With r²SCAN, we obtain for IrAu2 (I4/mmm, No. 139) a density of states N(E) averaged over approximately E_F ± 0.2 eV of 0.700 states/eV per atom, an average electron speed at the Fermi level of 4.923 10⁵ m/s, a spin polarisation near the Fermi level of -33.17 %, a largest on-site spin moment of 0.800 μ_B, an orientationally averaged unscreened plasma frequency of 6.230 eV and an ω_p (basal plane) of 6.703 eV. Experimentally, NpAl3 (Pm-3m) has an ordered moment of 1.3 μB (polycrystal, for Np, neutron diffraction and 237Np Mössbauer spectroscopy). With LDA+SOC, we obtain for NpAl3 (Pm-3m, No. 221) (remark: not the ground state) a density of states N(E) averaged over approximately E_F ± 0.2 eV of 1.450 states/eV per atom, a largest on-site spin moment of 2.864 μ_B and a largest magnitude of the atomic orbital moment μ_L of 2.974 μ_B. With HSE06, we obtain for ZrAu3 (I4/mmm) a density of states N(E) averaged over approximately E_F ± 0.2 eV of 0.462 states/eV per atom and an average electron speed at the Fermi level of 6.298 10⁵ m/s. Calculations on the (001) surface of La5Ga2 (C2/c) (8.7 Å film) with HSE06 yield a density of states N(E) averaged over approximately E_F ± 0.2 eV of 0.909 states/eV per atom. With r²SCAN, we obtain for HfCo2NiGe2 (P-4m2, No. 115) (at the lattice parameters of HfPd2NiGe2) a density of states N(E) averaged over approximately E_F ± 0.2 eV of 0.756 states/eV per atom, a spin polarisation near the Fermi level of -17.42 % and a largest on-site spin moment of 1.464 μ_B. With r²SCAN, we obtain for Ti3VNi4 (P4/mmm, No. 123) a density of states N(E) averaged over approximately E_F ± 0.2 eV of 1.267 states/eV per atom. With AM05, we obtain for TiAl (Cm) a density of states N(E) averaged over approximately E_F ± 0.2 eV of 0.546 states/eV per atom. With WC, we obtain for PtZn2In (I-4m2, No. 119) (at the lattice parameters of PtAu2In) a density of states N(E) averaged over approximately E_F ± 0.2 eV of 0.349 states/eV per atom and an average electron speed at the Fermi level of 7.521 10⁵ m/s. With BEEF-vdW, we obtain for Ca2NiGe2 (C2/m, No. 12) a density of states N(E) averaged over approximately E_F ± 0.2 eV of 0.509 states/eV per atom. With r²SCAN, we obtain for InBi2Se4 (R-3m, No. 166) a density of states N(E) averaged over approximately E_F ± 0.2 eV of 0.623 states/eV per atom. Calculations on Co3Pt2NiSi3 (P3m1) with r²SCAN yield a density of states N(E) averaged over approximately E_F ± 0.2 eV of 0.443 states/eV per atom, a shear modulus (VRH average) of 82.95 GPa, a Young's modulus (Voigt–Reuss–Hill average) of 220.1 GPa, an elastic stiffness constant C11 of 316.1 GPa, an elastic stiffness constant C12 of 150.7 GPa and an elastic stiffness constant C13 of 168.7 GPa. Calculations on BaLuIn2 (P4/mmm) with vdW-DF-cx yield a density of states N(E) averaged over approximately E_F ± 0.2 eV of 0.707 states/eV per atom and an average electron speed at the Fermi level of 4.586 10⁵ m/s.